## MnS2 (R-3m)
DFT-HSE06 results
calculated band gap: 0.70 eV
experiment: MnS2 (Pa-3): band gap = 2.0 eV (approximate value quoted from Zhou et al.)

## BaCl₂·H₂O (No. 62), K at the Ba position
DFT-HSE06 results
remark: further charges may be stable
transition level above valence band (0/-1): 0.76 eV
transition level below conduction band (0/-1): 5.85 eV

## SrY2Si3O10 (P-1), Zr on Y's site, site 2i at 0.34 0.24 0.69, in the growth that favours it most
r2SCAN with HSE06 band edges results
formation energy with Fermi level in mid gap: -0.52 eV

## C₃H₅NO₃ (No. 14)
r2SCAN+rVV10 results
electron density of states mass: 4.2 m_e
effective density of conduction states at 300 K: 2.2e+20 per cm³
distance to the next conduction band: 0.03 eV
hole mass: 4.7 m_e
hole density of states mass: 7.0 m_e
effective density of valence states at 300 K: 4.6e+20 per cm³

## As₄Sc₅Te (No. 71)
r2SCAN+rVV10 results
formation energy: -1.57 eV/atom

## reidite (ZrSiO4) (I41/a), N on O's site
r2SCAN with HSE06 band edges results
remark: further charges may be stable
transition level above valence band (0/-1): 2.56 eV
transition level below conduction band (0/-1): 3.42 eV

## beta-N₄Si₃, O-H pair (O_N–Hᵢ)
DFT-HSE06 results
remark: the host may rearrange around O_N–H_i(-4); some electrons of O_N–H_i(-4) may be the host's own; O_N–H_i(-4) may not be converged
net spin moment (charge -4): 0 μB

## Co₅Pt (No. 8)
DFT-r2SCAN results
volume: 11.6 Å³/atom

## Ag₂Cl₈CsIr (No. 2)
DFT-r2SCAN results
mean spins with what they induce (Ag): 0.62 μB
mean spins with what they induce (Ir): 0.71 μB

## LuOSe (No. 12)
DFT-HSE06 results
calculated least direct gap: 2.22 eV

## Cu₆S₈Se₄Sn₃Zn₃ (No. 8), Li at the Zn position, Wyckoff position 2a (0.84, 0, 0.17)
DFT-HSE06 results
transition level above valence band (0/-1): 0.05 eV
transition level below conduction band (0/-1): 0.88 eV

## InSSe (No. 14)
G0W0 with spin-orbit coupling results
calculated band gap: 2.22 eV

## BrCl₂P (No. 1)
rVV10 results
density: 2.516 g/cm³
mean distance to the nearest neighbour: 2.148 Å
lattice constant a: 4.277 Å
lattice constant b: 5.415 Å
lattice constant c: 6.145 Å
mean distance from the P site to its 3 nearest neighbours: 2.165 Å

## BRbS₃ (No. 14), Br at the S position, Wyckoff 4e, x = 0.06, y = 0.7, z = 0.87
r2SCAN with HSE06 band edges results
remark: further charges may be stable
zero phonon line (electron capture at charge +1): 1.98 eV
relaxation energy (electron capture at charge +1): 1.34 eV
mean phonon energy (electron capture at charge +1): 25 meV
lower bound on the Huang Rhys factor (electron capture at charge +1): 53.9
classical barrier to nonradiative capture (electron capture at charge +1): 0.08 eV
emission peak if radiative (electron capture at charge +1): 0.64 eV

## AsTa₃ (No. 82)
DFT-r2SCAN results
interband ε2 (3 eV): 18
interband ε2 (5 eV): 11

## Sc₂Zr (No. 63)
DFT-r2SCAN results
nearest neighbours (Zr–Zr): 3.15 Å
nearest neighbours (Sc–Zr): 3.18 Å

## Au₆PtZn (No. 139)
DFT-r2SCAN results
states at the Fermi level per eV per atom of its element (Pt 5d): 0.32
states at the Fermi level per eV per atom of its element (Au 5d): 0.10
states at the Fermi level per eV per atom of its element (Zn 3d): 0.007

## tetragonal KNbO₃, +2% equibiaxial strain in (110)
HSE06+BSE results
binding energy of the lowest direct exciton: 0.500 eV
energy of the lowest bright exciton: 3.220 eV
refractive index at 589 nm with excitons: 2.370
experiment: unstrained KNbO3 (Amm2): refractive index = 2.2 (single crystal, at 633 nm)

## bulk 2H-Se₂W, Snᵢ migration, 2+ charge state
DFT-r2SCAN results
remark: r2SCAN's barrier changed by -0.26 eV from the smaller supercell to the larger, so it may not be converged in the cell's size
migration barrier (within the (0 0 1) plane): 1.28 eV

## GaInSnY (No. 47)
DFT-r2SCAN results
states at the Fermi level per eV per atom of its element (Y 4d): 0.46
states at the Fermi level per eV per atom of its element (In 5s): 0.069
states at the Fermi level per eV per atom of its element (In 5p): 0.26
states at the Fermi level per eV per atom of its element (Ga 4s): 0.10
states at the Fermi level per eV per atom of its element (Ga 4p): 0.24
states at the Fermi level per eV per atom of its element (Sn 5s): 0.066

## C2/m AlNbO4(110) on Fm-3m PbSe(110)
r2SCAN+rVV10 with HSE06 band edges results
valence offset (film less substrate): -3.21 eV

## Ga₅O₁₄TiY₃ (No. 150)
DFT-r2SCAN results
field gradient Vzz (Y): -8.33 ×10²¹ V/m²
field gradient's asymmetry (Y): 0.65
field gradient Vzz (Ti): -3.45 ×10²¹ V/m²
field gradient's asymmetry (Ti): 0.00
quadrupole coupling size (Ti): 20.6 MHz
highest NQR line (Ti): 4.42 MHz

## Ca₂Pd₃Zn (No. 166)
DFT-r2SCAN results
absorption of a small sphere in water (400 to 700 nm): 23 μm²/μm³
absorption of a small sphere in water (700 to 1350 nm): 4.3 μm²/μm³

## GaIn₃P₄(110) (No. 121)
r2SCAN+rVV10 results
surface energy: 0.88 J/m2

## Cl₆CoK₂Li (No. 164)
r2SCAN+U+rVV10 results
electrons per atom (filled shells, K 3p): 6.0
band centre from the valence band top (filled shells, K 3p): -11.68 eV
electrons per atom (filled shells, Co 3d): 7.4
band centre from the valence band top (filled shells, Co 3d): -2.07 eV
electrons per atom (filled shells, Cl 3p): 5.6
band centre from the valence band top (filled shells, Cl 3p): -1.73 eV

## AlCa₂Mg (No. 123)
DFT-r2SCAN results
resistivity times mean free path along worst axis: 23.9 ×10⁻¹⁶ Ω m²

## brownmillerite Ba₂In₂O₅ (100)/monoclinic Ga₂O₃ (100)
r2SCAN+rVV10 with HSE06 band edges results
valence offset (film less substrate): 2.81 eV
conduction offset (film less substrate): 0.821 eV

## Hg₂Pd (No. 123)
r2SCAN+rVV10 results
density: 12.92 g/cm³
cohesive energy: 2.15 eV/atom
states at Fermi level: 0.469 per eV per atom

## CaS₂Sn (No. 11), in the unit cell of SrSnS₂
DFT (LDA) results
calculated smallest direct gap: 0.709 eV

## Fe₂GdNaO₁₂Ti₄ (No. 105)
derived from displacements and Berry phases for the dielectric response (r2SCAN+U) results
mean frequency of the polar vibrations: 140 cm⁻¹

## AlAsGa₂N₂ (No. 156)
MACE-MPA-0 (machine-learned potential) results
lowest optical phonon at the zone centre (negative if imaginary): 69.94 cm⁻¹

## zinc-blende AlN
DFT-r2SCAN results
refractive index: 2.063
experiment: AlN (phase not stated): refractive index = 2.2 (single crystal, approximate, nearly constant over 400-600 nm)